Simulation summary

Formula & Space group & System & experiment & Functional & Remark & Result \\
\hline
interface of K$_x$Ag$_{1-x}$TaO$_3$ (x = 0.5) with LaAl$_x$In$_{1-x}$O$_3$ (x = 0.5) grown on PbHf$_{0.75}$Ti$_{0.25}$O$_3$(001) & - & - & - & a dielectric-dependent hybrid with spin–orbit coupling & - & hole barrier from the first layer into the second 0.307 eV; theoretical first layer's gap 3.520 eV; theoretical second layer's gap 5.924 eV \\
(100)-oriented SrCoRuGe$_2$ surface & I-4m2, no. 119 & slab thickness = 4.1 Å & - & r²SCAN+rVV10 & - & work function 3.73 eV \\
C6H15NO8 & P21 & holes & - & HSE06 with spin–orbit coupling & The holes are so heavy that they may hop rather than move in bands, which the calculation assumes & Seebeck coefficient at 900 K (doping 1e+18 per cm³) 791 μV/K; Seebeck coefficient at 900 K (doping 1e+19 per cm³) 593 μV/K; Seebeck coefficient at 900 K (doping 1e+20 per cm³) 394 μV/K; Seebeck coefficient at 900 K (doping 1e+21 per cm³) 190 μV/K \\
CoB & I41/amd & - & - & r²SCAN & - & bulk modulus 309 GPa \\
La$_3$Au$_3$Si$_2$ & Cmcm, no. 63 & - & - & r²SCAN & - & absorption of a small sphere in water (400 to 700 nm) 20 μm²/μm³; absorption of a small sphere in water (700 to 1350 nm) 5.3 μm²/μm³ \\
InF$_3$ & R-3c, no. 167 & -3% equibiaxial strain in (0001) & unstrained InF3 (R-3c): volume 15.19 Å³/atom (diffraction) & GGA-PBEsol & doubtful: the pseudopotential, basis or grid may have caused an error & volume 14.3 Å³/atom \\
Ca3Ga2Sn4 & C2/m & - & - & r²SCAN & - & volume 27.0 Å³/atom \\
CuInSn & F-43m, no. 216 & - & - & r²SCAN & - & phonon-limited resistivity at 300 K 8.0 μΩ cm \\
PrRhSi$_2$ & Cmcm, no. 63 & - & - & r²SCAN & - & nearest neighbours (Rh–Si) 2.36 Å; nearest neighbours (Pr–Si) 3.19 Å \\
InAsSe$_3$S & P1, no. 1 & - & - & r²SCAN+rVV10 & - & quadrupole coupling size (As) 8.47 MHz; highest NQR line (As) 4.87 MHz; field gradient Vzz (S) 19.0 ×10²¹ V/m²; field gradient's asymmetry (S) 0.83; quadrupole coupling size (S) 31.9 MHz; highest NQR line (S) 17.7 MHz \\
Pd$_6$Te & R-3m, no. 166 & - & - & GFN1-xTB (tight binding) & without LO-TO splitting & highest zone-center phonon frequency 187 cm-1 \\
Ta$_8$C$_7$ & Fm-3m, no. 225 & - & - & r²SCAN & - & net magnetic moment 0.00 μB/atom \\